First-principles data

Ag3AsO4 [R3c, rhombohedral], mobile electrons by HSE06+SOC → maximum S²σ/τ at 300 K 2.5 ×10¹⁰ W/(m K² s), maximum S²σ/τ at 600 K 7.0 ×10¹⁰ W/(m K² s), maximum S²σ/τ at 900 K 13 ×10¹⁰ W/(m K² s)
CaMoF5 [C2/c, monoclinic] by r²SCAN+U → magnetization M 0.4 μB/atom
monoclinic CeNbO4 by r²SCAN+U → valence band effective density of states Nv at 300 K 7.5e+20 cm⁻³, E(VB) − E(VB−1) in the spin channel of the valence-band maximum 0.00 eV, energy separation between the spin-up and spin-down valence-band maxima 2.91 eV
Ti2RhPdGa2 [P-6m2, hexagonal] by DFT-r2SCAN → number of electrons in occupied 3d states per Ti atom 2.9, barycentre of the filled part of the Ti 3d band referenced to the Fermi energy -1.81 eV, number of electrons in occupied 4d states per Rh atom 8.3, barycentre of the filled part of the Rh 4d band referenced to the Fermi energy -3.06 eV, number of electrons in occupied 4d states per Pd atom 9.2, barycentre of the filled part of the Pd 4d band referenced to the Fermi energy -4.06 eV
Ta5Cr4Rh [P4/mmm] by DFT-r2SCAN → CIE L* 79, a* value -1, CIELAB b* 1, C* 1
melt-quenched amorphous Hf-Lu-Al-O-N (cation ratio Hf:Lu:Al = 50:38:12, N/(N+O) = 0.5) by r²SCAN+rVV10 (remark: a learned potential made the glass; this method failed its lab check; its conductivities tend to be low) → AF thermal conductivity at 300 K 0.707 W/(m K), heat diffusivity at 300 K 0.303 mm²/s
Sc3ZnGa2 [P-3m1, trigonal] by DFT-r2SCAN → N_3d(EF) of Sc in states/(eV·Sc atom) 0.85, N_3d(EF) of Zn in states/(eV·Zn atom) 0.015, N_4s(EF) of Ga in states/(eV·Ga atom) 0.019, N_4p(EF) of Ga in states/(eV·Ga atom) 0.14
CsSbF6 [R-3, rhombohedral] by r²SCAN shifted to the HSE06 gap → n(0) 1.44, high-frequency dielectric constant 2.07, n at 589 nm 1.45, double refraction at long wavelengths 0.008, 589 nm birefringence 0.008, Vd 89; vs expt.: refractive index = 1.406 (powder, at 589 nm, along c, grain immersion in white light)
LiNpNSe [R-3m, rhombohedral] by DFT-r2SCAN → average Bader volume of Li 3.4 Å3, average Bader volume of Np 18.3 Å3, average Bader volume of N 13.8 Å3, average Bader volume of Se 34.0 Å3
KCrGeSe3 [P21/m] by r²SCAN+rVV10 → Js 0.23 T
KIO3 [R3] by DFT-r2SCAN → bandgap pressure coefficient αP -145 meV/GPa, calculated hydrostatic deformation potential of the gap (dE_g/dlnV) 3.99 eV, calculated dE_g^dir/d ln V 3.99 eV, bulk modulus under hydrostatic loading 27.5 GPa
C16H14CdN6S4 [P-1] by r²SCAN+rVV10 → modulus of elasticity in shear 5.5 GPa, Young's modulus 14.9 GPa, Poisson's coefficient ν 0.35, crystallographic density Dx 1.75 g/cc, bulk modulus under hydrostatic loading 15.1 GPa, A^U 4.5
MgGaAlTe3Se [P1, triclinic], holes by r²SCAN+SOC → Seebeck coefficient (1e+18 cm⁻³ doping, 300 K) 495 uV/K, Seebeck coefficient (1e+19 cm⁻³ doping, 300 K) 303 uV/K, Seebeck coefficient (1e+20 cm⁻³ doping, 300 K) 152 uV/K, Seebeck coefficient (1e+21 cm⁻³ doping, 300 K) 73 uV/K
Cu2GeO3 [Cc] by DFT-r2SCAN → average on-site harmonic force constant for copper 104 N/m, average on-site harmonic force constant for germanium 512 N/m, average on-site harmonic force constant for oxygen 241 N/m
Sc5PSe4 [I4/m, tetragonal] by SevenNet-l3i5 (machine-learned potential) (remark: without LO-TO splitting) → highest Γ-point phonon frequency 350 1/cm
Cu2HgIn2S5 [Cm] by DFT-r2SCAN → elastic stiffness C11 114 GPa, elastic stiffness C12 37.9 GPa, elastic stiffness C13 55.6 GPa, elastic stiffness C22 111 GPa, elastic stiffness C23 57.8 GPa, elastic stiffness C33 94.6 GPa
Y3AlSi3 [Cmcm, orthorhombic] by DFT-r2SCAN → B0 93 GPa
CuZn2(AsO4)2 [P-1, triclinic] by r²SCAN shifted to the HSE06 gap → n(0) 1.80, high-frequency dielectric constant 3.24, n at 589 nm 1.83, double refraction at long wavelengths 0.100, 589 nm birefringence 0.113, Vd 40; vs expt.: refractive index = 1.874 (stranskiite, at 589 nm, greatest principal value)
LaNiBi [F-43m, cubic] by DFT-PBEsol → V/N 24 Å³ per atom
Co2Rh3Ir3 [Immm] by r²SCAN+SOC → MAE per unit volume 1.71 MJ/m³, MCA energy 0.57 meV per magnetic atom, magnetic anisotropy field HK 8.7 T, κ (magnetic hardness) 2.95, theoretical (BH)_max 49 kJ/m³, spin magnetization μ₀M 0.50 T
Nb [Fddd, orthorhombic], biaxial ε∥ = +0.75%, (010) plane by DFT-HSE06 → lowest zone-center optical phonon frequency (negative if imaginary) 35.78 1/cm
NiSnF6 [R-3] by r²SCAN+U → me* in the ab plane 0.62 m_0, electron effective mass along the c axis 0.58 m_0
BaInBi [P3m1, trigonal] by r²SCAN+rVV10 → distance to the convex hull 48 meV per atom, energy of cohesion 3.24 eV atom⁻¹, crystallographic density Dx 6.87 g/cc, formation energy per atom including spin-orbit coupling -0.753 eV atom⁻¹
InF3 [R-3c, rhombohedral], (01-12) surface plane by DFT-r2SCAN → γ_surf 0.8 J m-2